Calculated properties

Q: What does hybrid DFT (HSE06) give for Tl2U3TaO12 in P-1?
A: The calculated minimum direct band gap is 2.88 eV.

Q: What does DFT (r2SCAN) give for Zr2Ge in I4/mcm?
A: The magnetization M is 0.0 μB/atom.

Q: What does DFT (r2SCAN) give for Cu2HgSnSeS3(110) surface in Cm (terminated by S over Cu and S)?
A: The work function is 6.2 eV.

Q: What does DFT (r2SCAN) give for Lu2Te4O11 in C2/c?
A: The V/N is 14 A^3/atom.
In experiments on it, the volume is 13.98 Å³/atom (293 K, diffraction).

Q: What does r2SCAN with spin–orbit coupling give for CaPtO3 in P6322?
A: The electronic band gap at the r2SCAN+SOC level is 2.18 eV.

Task: estimate the hybrid DFT (HSE06) result for HfGeBr6 in C2/m.
Answer: calculated minimum direct band gap 3.16 eV, calculated E_g (with SOC) 3.05 eV and calculated minimum direct band gap with spin-orbit coupling 3.08 eV

Task: estimate the r2SCAN+rVV10 result for the Ir (111)/TiS3 monolayer junction (remark: the sheet didn't stay whole).
Answer: unrelaxed separation energy per unit area 2.633 J/m2, sheet-to-surface distance 2.195 Å, work function Φ of the contact 5.619 eV and change in E_vac after adding the 2D layer -0.670 eV

Q: What does DFT (r2SCAN) give for Sm3CoGa2 in Pnma?
A: The mass per unit volume is 7.51 g/cc, the energy relative to competing phases is 47 meV/atom and the DOS(E_F) is 0.76 per eV per atom.

Q: What does DFT (r2SCAN) give for Cs2Rb2PtO4 in C2/m?
A: The E_form is -1.2 eV/atom.

Q: What does DFT (r2SCAN) give for WPd5Ag2 in I4/mmm?
A: The ω_p is 3.40 eV, the √⟨v_F²⟩ is 2.93 ×10⁵ m/s, the resistivity–mean free path product (ρλ) is 14.4 ×10⁻¹⁶ Ω m², the lowest plasma frequency ω_p is 2.51 eV, the highest plasma frequency ω_p in any direction is 3.77 eV and the ρλ product along the best axis is 12.7 ×10⁻¹⁶ Ω m².

Q: What does TASK give for Ag2CdPbO4 in I-42m?
A: The near-Fermi-level density of states (DOS, window half-width ≈ 0.2 eV) is 0.240 states/eV per atom.

Q: What does DFT (PBEsol) give for KAgZn3SO3 in Cm?
A: The average electron effective mass is 0.23 m0.